Pt$_{2}$Ni$_{2}$Pd [Cm, no. 8] by PET-OMat-S (machine-learned potential) → transverse sound velocity v$_{t}$ of the polycrystalline aggregate 2.144 km s⁻¹, Θ$_{D}$ (elastic) 299.5 K
Li$_{2}$CN$_{2}$ (lithium cyanamide) [P6$_{3}$/mmc, no. 194] by HSE06, on the structure from r2SCAN → electronic contribution to the relative permittivity at the HSE06 level 2.77
triclinic CuCoMn₂O₆ [No. 1] by PET-OMat, quasi-harmonic to first order (on a structure that the potential relaxed and DFT didn't) → average linear thermal expansion coefficient at 300 K (machine-learning potential) 8.4 ×10⁻⁶ K⁻¹, average linear CTE (300–1000 K, MLIP) 10.1 ×10⁻⁶ K⁻¹, axial thermal expansivity along a at T = 300 K using a machine-learned force field 11.9 ×10⁻⁶ K⁻¹, coefficient of thermal expansion in the b direction at 300 K calculated with a machine learning interatomic potential 11.9 ×10⁻⁶ K⁻¹, axial thermal expansivity (1/c)(dc/dT) at 300 K from an ML potential 1.3 ×10⁻⁶ K⁻¹
GaMoO4 [C2/m], start: r²SCAN by GW (G0W0@r2SCAN) → theoretical bandgap 1.87 eV
InGa$_{3}$Al$_{2}$N$_{6}$ [P3m1, no. 156], (0001) biaxial strain, ε = +1.5% by PBE+D4 → hole eff. mass (directional harmonic avg.) 0.696 m_e
Pb(OH)$_{2}$ (lead hydroxide) [Fdd2, no. 43] by r2SCAN → calculated density 6.11 g/cm^3, energy relative to the most stable decomposition products 39 meV atom⁻¹, atomization energy per atom 3.73 eV/atom; vs measured: Pb(OH)2 (phase not stated): density 5.69 g/cm³
WMoGeSi3 [P4mm] by PBEsol → basal-plane ρ$_{e}$-ph at 300 K 16.41 uOhm cm, 300 K lattice-scattering resistivity along c 11.11 uOhm cm, electron-phonon mass enhancement parameter λ 0.094, electron mean free path at 300 K 36.16 nm
Chevrel-phase BaMo$_{6}$S$_{8}$ by PBEsol → magnetization M 0.00 μB per atom
zinc-blende GaAs [F-43m], +2.25% shear strain between [110] and [001] by mBJ → theoretical bandgap 1.34 eV; vs measured: unstrained GaAs (zincblende, F-43m): band gap 1.42 eV (300 K, spectroscopic ellipsometry)
TaMo$_{3}$ [Cmmm, no. 65] by LAK → V/N 16.9 A^3/atom
ordered Na$_{0.5}$Li$_{0.5}$BF$_{4}$ [Pmma, no. 51] by r2SCAN → formation enthalpy -3.16 eV/atom
La$_{2}$MnVO$_{6}$ [R-3, no. 148] by r2SCAN+rVV10 → magnetization M 0.60 μB per atom
Gd$_{4}$As$_{3}$Te [Pm-3m, no. 221] by r2SCAN → calculated density 7.66 g/cm^3, atomization energy per atom 5.06 eV/atom, DOS at E$_{F}$ 0.24 per eV per atom
zinc-blende InP [F-43m], -0.75% uniaxial strain along [001] by LDA → V/N 24.6 A^3/atom; vs measured: unstrained InP (F-43m): volume 25.03 Å³/atom (diffraction)
Ba$_{2}$Co$_{3}$O$_{8}$ [P-1, no. 2] by r2SCAN+U (remark: the magnetic order is undecided) → magnetization M 0.23 μB per atom
K2Cd2SnSb [P4mm] by r2SCAN → formation enthalpy -0.37 eV/atom
TiSe$_{3}$ (titanium triselenide) [Pmmn, no. 59] by HSE06 → HSE06 band gap 0.44 eV
BaSnTeS [P4mm, no. 99] by r2SCAN+rVV10 → V/N 34.5 A^3/atom
Ra$_{3}$ScPo$_{2}$S$_{3}$ [P6$_{3}$/mcm, no. 193], (10-10) surface by r2SCAN+rVV10 → γ$_{surf}$ 0.46 J/m^2
ordered Cs$_{0.2}$Rb$_{0.8}$Br [I4/mmm, no. 139] by r2SCAN+rVV10 → formation enthalpy -1.98 eV/atom
Ca3GeTe4 [R3m] by r2SCAN+rVV10 → m$_{h}$* along the heaviest direction 0.62 m_e, splitting between the top two valence bands at the VBM 1.28 eV, minimum interband spacing to the next-higher band over near-edge electron states 0.56 eV, smallest energy separation to the next band among states near the valence band maximum 1.13 eV, maximum electron or hole effective mass over all directions 0.62 m_e
PrInN$_{2}$ [Pna2$_{1}$, no. 33] by r2SCAN → calculated density 6.48 g/cm^3
Pb$_{2}$TiO$_{4}$ [Imm2, no. 44] by vdW-DF-cx → formation enthalpy -2.03 eV/atom
Cu$_{2}$FeCrO$_{4}$ [R-3m, no. 166] by r2SCAN+U → maximum on-site magnetic moment 3.99 Bohr magnetons, μ_0M_s 0.26 T, magnetic energy difference ΔE = E$_{other}$ − E$_{FM}$ (lowest-energy other order) -3 meV per magnetic atom
RbIrGe3 [I4mm] by r2SCAN → calculated density 7.76 g/cm^3, atomization energy per atom 3.98 eV/atom, DOS at E$_{F}$ 0.53 per eV per atom
MgBH [R-3m] by r2SCAN → magnetization M 0.00 μB per atom
ordered Cs$_{0.5}$Rb$_{0.5}$PbBr$_{3}$ [I-42m, no. 121] by r2SCAN+rVV10 → magnetization M 0.00 μB per atom
CeS$_{2}$ (cerium disulfide) [Fm-3m, no. 225] by r2SCAN → V/N 23.5 A^3/atom; vs measured: CeS2 (Pnma): volume 22.42 Å³/atom (diffraction)
TiPtSi [F-43m, no. 216] by PBE → static ε$_{r}$ 23.5
TiSnS$_{3}$Se [P3m1, no. 156], (0001) biaxial strain, ε = +1.6% by LDA → E(ε) − E(0) 5.033 meV atom⁻¹, average in-plane stress (σ$_{xx}$ + σ$_{yy}$)/2 (tensile > 0) 2.449 GPa
Ra$_{2}$BaPt$_{2}$ [R-3m, no. 166] by r2SCAN → formation enthalpy -0.69 eV/atom
In$_{3}$NAsSb [P3m1, no. 156], neutral missing N atom, supercell size: 24 atoms, reference: pure elements by r2SCAN (remark: doubtful: it includes the strain energy of another functional's geometry) → energy of formation -0.60 eV